1. PtSi₃As₂ (space group P1): HSE06+SOC undoped Seebeck coefficient with scattering by density of states (600 K) -514 μV/K, undoped Seebeck coefficient with scattering by density of states (900 K) -354 μV/K
2. Ga₂TaSbO₈ (space group Cmmm), electrons in the conduction band: HSE06+SOC highest power factor over relaxation time (300 K) 8.4 ×10¹⁰ W/(m K² s), highest power factor over relaxation time (600 K) 26 ×10¹⁰ W/(m K² s), highest power factor over relaxation time (900 K) 43 ×10¹⁰ W/(m K² s)
3. Li8Zn2Ge3 (space group R-3c): DFT-r2SCAN interband ε2 (0.5 eV) 3.6, interband ε2 (0.75 eV) 1.3, interband ε2 (1 eV) 0.98, interband ε2 (1.25 eV) 2.9, interband ε2 (1.5 eV) 5.9, interband ε2 (2 eV) 9.7
4. Rb₂PbCl₄F₂ (space group C2/m): r2SCAN+rVV10 electrons per atom (filled shells, Cl 3p) 5.5, band centre from the valence band top (filled shells, Cl 3p) -1.07 eV, electrons per atom (filled shells, F 2p) 5.6, band centre from the valence band top (filled shells, F 2p) -2.13 eV
5. In₂AlCrO₆ (space group R3): r2SCAN+U highest phonon frequency 698 cm-1, highest longitudinal phonon frequency at gamma 688 cm-1, mean phonon frequency 388 cm-1, Debye temperature of the mean phonon frequency 744 K, widest phonon gap 18 cm-1, zero point energy 72.1 meV/atom
6. YFeGa₃ (space group Pm3̄m): DFT-r2SCAN electrons per atom (filled shells, Y 4d) 2.4, band centre from the Fermi level (filled shells, Y 4d) -2.65 eV, electrons per atom (filled shells, Fe 3d) 6.8, band centre from the Fermi level (filled shells, Fe 3d) -2.28 eV, electrons per atom (filled shells, Ga 4s) 1.1, band centre from the Fermi level (filled shells, Ga 4s) -6.66 eV
7. PbScIn₅Hf(BO₃)₈ (space group R3), neutral V_O center, oxygen-rich environment: DFT-r2SCAN formation energy 6.05 eV
8. Ag₅Al₇ (space group Pm): DFT-r2SCAN unscreened plasma energy of free electrons 6.80 eV, least unscreened plasma energy over polarisations 5.79 eV, lowest plasmon 14.17 eV, plasmonic quality −ε1/ε2 at 633 nm 0.96, sunlight absorbed by an opaque piece 19 %, daylight through a 10 nm film 16 %
9. Ag₆SeSF₂ (space group P1): r2SCAN+SOC (remark: The undoped crystal's own electrons and holes change the coefficient by 10 μV/K or more up to 10¹⁸ per cm³ at 600 K and up to 10¹⁹ at 900 K, and the second set's often at heavier doping and lower temperature too. Those values, of which some even have their sign reversed, hang on the gap, and on giving electrons and holes the same relaxation time. r2SCAN usually makes a gap too narrow. HSE06 gives these bands a gap of 1.28 eV) undoped conductivity over relaxation time (best conducting, 600 K) 0.0080 ×10¹⁸ per Ω m s, undoped conductivity over relaxation time (best conducting, 900 K) 0.14 ×10¹⁸ per Ω m s, undoped conductivity over relaxation time (second, 600 K) 0.0061 ×10¹⁸ per Ω m s, undoped conductivity over relaxation time (second, 900 K) 0.11 ×10¹⁸ per Ω m s, undoped conductivity over relaxation time (third, 600 K) 0.0024 ×10¹⁸ per Ω m s, undoped conductivity over relaxation time (third, 900 K) 0.043 ×10¹⁸ per Ω m s
10. TiTa6Ru2 (space group C2/m): DFT-r2SCAN interband ε2 (0.5 eV) 69, interband ε2 (0.75 eV) 49, interband ε2 (1 eV) 41, interband ε2 (1.25 eV) 36, interband ε2 (1.5 eV) 33, interband ε2 (2 eV) 30
11. CaV2O4 (space group Pnma): DFT-r2SCAN lattice constant a 9.289 Å, lattice constant b 2.958 Å, lattice constant c 10.72 Å, density 4.642 g/cm³, mean distance to the nearest neighbour 2.056 Å [observed: a = 9.2, b = 3.01, c = 10.66 Å (diffraction, on the paper's own axes)]
12. BaY₂O₄ (space group Pnma), K_Ba center: r2SCAN with HSE06 band edges emission width at 300 K (electron capture at charge 0) 0.66 eV
13. mullite-type PbAlO(BO₃), electrons in the conduction band: HSE06+SOC Seebeck coefficient at 600 K (doping 1e+18 per cm³) -704 μV/K, Seebeck coefficient at 600 K (doping 1e+19 per cm³) -506 μV/K, Seebeck coefficient at 600 K (doping 1e+20 per cm³) -308 μV/K, Seebeck coefficient at 600 K (doping 1e+21 per cm³) -119 μV/K
14. C15H6CuN7S (space group Pmn21): DFT-HSE06 calculated least direct gap 1.84 eV, calculated band gap with spin-orbit coupling 1.79 eV
15. Mg2CdC3N6 (space group C2/m): DFT-r2SCAN mean distance from Mg to its 6 nearest neighbours 2.204 Å, mean distance from Cd to its 6 nearest neighbours 2.367 Å
16. LaRu₂B₆ (space group Immm): DFT-r2SCAN resistivity times mean free path along worst axis 21.9 ×10⁻¹⁶ Ω m²
17. ordered Mg₀.₅Hg₀.₅S (space group P3m1), V_Mg center: DFT-HSE06 (remark: further charges may be stable) transition level above valence band (+2/-2) 0.88 eV, transition level below conduction band (+2/-2) 0.85 eV
18. Sc₂IrCo (space group Fm3̄m): DFT-PBEsol density of states within about 0.4 eV of the Fermi level 0.403 states/eV per atom, spin polarisation near the Fermi level 14.73 %, largest spin moment on one atom 0.411 μB
19. TiWN₃ (space group Cmcm): DFT-r2SCAN magnetic moment 0.00 μB/atom
20. La₂SF₄ (space group P4₂/mnm): DFT-r2SCAN shear modulus 38.2 GPa, Young's modulus 102 GPa, Poisson ratio 0.33, density 5.73 g/cm³, hydrostatic bulk modulus 100 GPa, universal anisotropy index 1.6
21. ZrNiAu (space group I4mm): DFT-r2SCAN elastic constant (C11) 206 GPa, elastic constant (C12) 142 GPa, elastic constant (C13) 125 GPa, elastic constant (C33) 268 GPa, elastic constant (C44) 52.2 GPa, elastic constant (C66) 102 GPa
22. Hf₂RhAl₃ (space group R3̄m): DFT-r2SCAN shear modulus 99.3 GPa, Young's modulus 245 GPa, Poisson ratio 0.23, density 8.99 g/cm³, hydrostatic bulk modulus 152 GPa, universal anisotropy index 0.02
23. BaCaSn (space group P6̄2m): DFT-r2SCAN nearest neighbours (Ca–Sn) 3.28 Å, nearest neighbours (Ba–Sn) 3.66 Å
24. YFePdGe₂ (space group I4̄m2): DFT-r2SCAN volume 17.6 Å³/atom
25. MgBr₂(0001) on top of FeSe₂(001): r2SCAN+rVV10 work of separation 0.217 J/m², shortest distance across 3.49 Å, interface dipole -0.182 eV
26. Y4Co19Ir (space group Imm2): DFT-r2SCAN magnetic moment 1.31 μB/atom
27. PbCd₄Te₅ (space group Imm2): DFT-r2SCAN volume 37.5 Å³/atom
28. CoAgAl₂ (space group P4/mmm): DFT-r2SCAN mean interband ε2 from 800 to 2500 nm 18
29. Cu2InGaS4 (space group I-42m): DFT-r2SCAN mean Bader basin volume (Cu) 13.9 Å³, mean Bader basin volume (In) 18.5 Å³, mean Bader basin volume (Ga) 12.7 Å³, mean Bader basin volume (S) 24.9 Å³
30. MgCu₄Bi (space group F4̄3m): DFT-r2SCAN field gradient Vzz (Mg) 0.00 ×10²¹ V/m², field gradient Vzz (Cu) -6.83 ×10²¹ V/m², field gradient's asymmetry (Cu) 0.00, quadrupole coupling size (Cu) 36.3 MHz, highest NQR line (Cu) 18.2 MHz, field gradient Vzz (Bi) 0.00 ×10²¹ V/m²
31. Fe₃GaAl (space group R3̄m): DFT-r2SCAN magnetic moment 1.29 μB/atom
32. LiCu₂AsSe₄ (space group I4̄2m): DFT-r2SCAN electron effective mass 0.31 m_e